Calculated properties

DFT (r2SCAN) run on CuAl2AsSe2 [I-4m2] finished: linear thermal expansion coefficient αa at 300 K = 5.6 ppm/K, thermal expansion coefficient along the b axis at 300 K = 5.6 ppm/K, c-axis CTE at 300 K = 10.5 ppm/K
r2SCAN+rVV10 run on nevskite (BiSe) finished: linear thermal expansion coefficient αa at 300 K = 10.9 ppm/K, thermal expansion coefficient along the b axis at 300 K = 10.9 ppm/K, c-axis CTE at 300 K = 24.0 ppm/K
r2SCAN+rVV10 run on hafnium telluride Hf3Te2 [I4/mmm] finished: linear thermal expansion coefficient αa at 300 K = 9.3 ppm/K, thermal expansion coefficient along the b axis at 300 K = 9.3 ppm/K, c-axis CTE at 300 K = 11.7 ppm/K
DFT (r2SCAN) run on nickel silicide Ni2Si [Pnma] finished: linear thermal expansion coefficient αa at 300 K = 11.8 ppm/K, thermal expansion coefficient along the b axis at 300 K = 10.1 ppm/K, c-axis CTE at 300 K = 10.9 ppm/K [expt.: linear thermal expansion coefficient = 16.5 10⁻⁶/K (298 K), linear thermal expansion coefficient = 18.4 10⁻⁶/K (along c, 295 to 1173 K, in situ powder XRD)]